Calculated properties

| Formula | Symmetry | Case | measured | Functional | Remark | Result |
|---|---|---|---|---|---|---|
| podlesnoite (BaC$_{2}$Ca$_{2}$F$_{2}$O$_{6}$) | - | F$_\text{O}$ center, Wyckoff site 16h, x = 0.2, y = 0.16, z = 0.13, growth conditions giving the lowest defect formation energy | - | r²SCAN with HSE06 band edges | - | formation energy with Fermi level in mid gap 2.33 eV |
| C$_{11}$H$_{17}$Br$_{2}$N$_{3}$Zn | #2 | - | - | r²SCAN+rVV10 | - | distance to the next valence band 0.03 eV |
| AlWO4 | Cmmm | (010) surface, ending in O over AlWO2 | - | r²SCAN+U | - | filled surface states above valence top 0.99 eV; tensile surface stress averaged over directions 0.4 N/m |
| AlGaNiRu | #47 | Ru$_\text{Ni}^{×}$ center, supercell size: 32 atoms | - | PBEsol | - | density of states within about 0.4 eV of the Fermi level 0.267 states/eV per atom |
| Pt(001)/IrO$_{2}$(110) (rutile type) stack | - | - | - | r²SCAN+rVV10 | - | work of separation 2.34 J/m²; work of adhesion (at most twice the metal's surface energy) 2.34 J/m²; contact angle 94 degrees; spacing 1.56 Å |
| Ba$_{2}$OTe | #129 | (101) surface, terminated by Te over Ba, from the bulk band edges | - | r²SCAN+rVV10 | - | surface ionization energy 5.30 eV |
| Cu$_{5}$Lu$_{3}$S$_{8}$Tl$_{2}$ | #8 | - | - | r2SCAN | - | energy above hull 0.0 meV/atom; cohesive energy 4.53 eV/atom; density 7.09 g/cm³; formation energy with spin-orbit coupling -1.163 eV/atom |
| Mg3Zn5S5Te3 | P3m1 | - | - | PET-OMat-S (machine-learned potential) | - | formation energy -0.82 eV per atom |
| beta-NaSn | - | - | - | HSE06 | - | calculated band gap 0.73 eV |
| chalcopyrite InAlAs2 | I-42d | at 600 K | - | r²SCAN+rVV10 | - | median free path (heat carriers) 170 nm; median speed (heat carriers) 2.4 km/s; median lifetime (heat carriers) 60 ps |
| BBe$_{2}$H$_{3}$O$_{5}$ | #1 | nanosheet, 1L nanosheet | - | r²SCAN+D3(BJ) | doubtful | surface ionization energy 4.56 eV |
| Ba2Sr2SiGe | P-4m2 | - | - | HSE12s | - | volume 40.5 Å³ per atom |
| BaPt2As | I-42d | - | - | r²SCAN+rVV10 | - | formation energy -0.83 eV per atom |
| BaF$_{8}$Li$_{2}$Np | #5 | - | - | r²SCAN+U | - | nearest neighbours (Li–F) 1.89 Å; nearest neighbours (Np–F) 2.24 Å; nearest neighbours (Ba–F) 2.59 Å |
| potassium ytterbium double tungstate | #15 | - | - | HSE06+D3 | - | magnetic moment 0.08 μB per atom |
| HfScTe$_{4}$ | #10 | - | - | r²SCAN+rVV10 | - | band centre from the Fermi level (filled shells, Te 5p) -2.01 eV |
| Co$_{3}$Ga$_{2}$Nb | #123 | - | - | r2SCAN | - | elastic constant (C11) 224 GPa; elastic constant (C12) 99.0 GPa; elastic constant (C13) 141 GPa; elastic constant (C33) 243 GPa; elastic constant (C44) 124 GPa; elastic constant (C66) 103 GPa |
| Cu$_{6}$NiPt$_{5}$ | #71 | - | - | r²SCAN+SOC | - | spin magnetisation 0.09 T |
| alpha-aluminum(III) oxide | #167 | La$_\text{Al}$-Zn$_\text{Al}$ pair | - | HSE06 | - | net spin moment (charge 0) 1 μB; net spin moment (charge -1) 0 μB |
| NbWRuCu₅ | Pmm2 | - | - | MACE-MPA-0 (machine-learned potential) | - | lowest optical phonon at the zone centre (negative if imaginary) 90.14 cm⁻¹ |
| Co$_{6}$IrRh | #187 | - | - | r2SCAN | - | mean Bader basin volume (Co) 10.3 Å³; mean Bader basin volume (Rh) 14.9 Å³; mean Bader basin volume (Ir) 16.9 Å³ |
| S$_{2}$SnSr | #14 | - | - | r²SCAN+rVV10 | - | energy above hull 0.0 meV/atom; cohesive energy 4.40 eV/atom; density 4.32 g/cm³; formation energy with spin-orbit coupling -1.508 eV/atom |
| PtTe | R-3m | +2.4% uniaxial strain along [1-100], other dimensions held | PtTe (R-3m): highest zone-centre phonon 185.1 cm⁻¹ (film, Raman) | rev-vdW-DF2 | without LO-TO splitting | highest zone-center phonon 165 cm⁻¹ |
| CrO$_{6}$Pd$_{2}$ | #2 | T = 600 K | - | r²SCAN+rVV10 | - | lattice thermal conductivity (a) 15 W/(m K); lattice thermal conductivity (b) 5.5 W/(m K); lattice thermal conductivity (c) 7.9 W/(m K) |
| Al$_{4}$RhRu$_{3}$ | #65 | - | - | PET-OMat-S (machine-learned potential) | - | formation energy -0.76 eV per atom |
| PdSbSr$_{2}$ | #11 | - | - | r²SCAN+rVV10 | - | field gradient Vzz (Pd) 13.9 ×10²¹ V/m²; field gradient's asymmetry (Pd) 0.78; quadrupole coupling size (Pd) 221 MHz; highest NQR line (Pd) 60.8 MHz; field gradient Vzz (Sb) -7.40 ×10²¹ V/m²; field gradient's asymmetry (Sb) 0.12 |
| BaO$_{6}$Ta$_{4}$ | #123 | - | - | r2SCAN | - | interband ε2 (3 eV) 6.0; interband ε2 (5 eV) 3.7 |
| LiMoO$_{6}$P | #14 | T = 300 K | - | r2SCAN | - | lattice thermal conductivity 1.4 W/(m K); isotopically pure lattice thermal conductivity 1.5 W/(m K); lattice thermal conductivity in 100 nm grains 1.3 W/(m K); lattice thermal diffusivity 0.65 mm²/s; isochoric heat capacity 2.23 MJ/(m³ K); heat capacity weighted anharmonic linewidth percent of frequency 6.3 |
| BaCu2InSe4 | I-42m | - | - | r²SCAN+rVV10 | - | elastic constant (C11) 95.1 GPa; elastic constant (C12) 61.5 GPa; elastic constant (C13) 34.8 GPa; elastic constant (C33) 57.1 GPa; elastic constant (C44) 17.0 GPa; elastic constant (C66) 24.4 GPa |
| Al$_{2}$BaBi$_{2}$O$_{7}$ | #155 | biaxial ε$_{∥}$ = -0.75%, (0001) plane | - | MACE-MPA-0 (machine-learned potential) | - | lowest optical phonon at the zone centre (negative if imaginary) -53.94 cm⁻¹ |
| BaGa(BO3)F2 | P63/m | Er on Ba's site | - | r²SCAN with HSE06 band edges | - | zero phonon line (hole capture at charge 0) 5.55 eV; relaxation energy (hole capture at charge 0) 2.52 eV; mean phonon energy (hole capture at charge 0) 50 meV; lower bound on the Huang Rhys factor (hole capture at charge 0) 49.9; classical barrier to nonradiative capture (hole capture at charge 0) 0.91 eV; emission peak if radiative (hole capture at charge 0) 3.03 eV |
| BaMnPb$_{2}$Se$_{4}$ | #63 | - | - | r²SCAN+rVV10 | - | nearest neighbours (Mn–Se) 2.50 Å; nearest neighbours (Pb–Se) 2.97 Å; nearest neighbours (Ba–Se) 3.32 Å |